Within r²SCAN, Al₈Mn₄Tb (I4/mmm, #139) is found to have a volume per atom of 15 A^3/atom.
Within PBEsol, Al₃BP₃Sb (P3m1, #156) is found to have a volume per atom of 20 A^3/atom.
Within r²SCAN+rVV10, HMoS (P2₁/m, #11) is found to have a volume per atom of 14 A^3/atom.
B19 IrW (-2.25% biaxial strain in the (010) plane) was studied in r²SCAN+rVV10, where its volume per atom equals 14 A^3/atom. Experiment gives unstrained IrW (Pmma) a volume of 14.78 Å³/atom (diffraction).
Cs₂HgK₂Sb₂ (R-3m, #166) was studied in HSE06, where its volume per atom equals 51 A^3/atom.
Within r²SCAN, Ge₇O₁₆Ti (Fmmm, #69) is found to have a volume per atom of 9 A^3/atom.
CdF₆Rb₂Tl (I4/m, #87) was studied in r²SCAN, where its volume per atom equals 18 A^3/atom.
Within MACE-MPA-0 (machine-learned potential), As₄BGa₂In (R3m, #160) is found to have a volume per atom of 23 A^3/atom.
Within GFN1-xTB (tight binding), CSi₃ (P3m1, #156) (at 5 GPa) is found to have a volume per atom of 16 A^3/atom.
Ag₂AlCuTe₄ (I-4, #82) was studied in r²SCAN+rVV10, where its volume per atom equals 29 A^3/atom.
C₄Cl₃CoO₄Si (R3, #146) was studied in rVV10, where its volume per atom equals 19 A^3/atom.
SeTe (Fm-3m, #225) was studied in r²SCAN, where its volume per atom equals 27 A^3/atom.
AgCuHf₄ (P4/mmm, #123) was studied in r²SCAN, where its volume per atom equals 19 A^3/atom.
Within MACE-MPA-0 (machine-learned potential), PbRuTeO6 (P312) (at 5 GPa) is found to have a volume per atom of 14 A^3/atom.
Li₃SbSe₄ (I4/mmm, #139) was studied in r²SCAN, where its volume per atom equals 21 A^3/atom.
Within r²SCAN, Cu₄GaNi₁₅ (P4/mmm, #123) is found to have a volume per atom of 11 A^3/atom.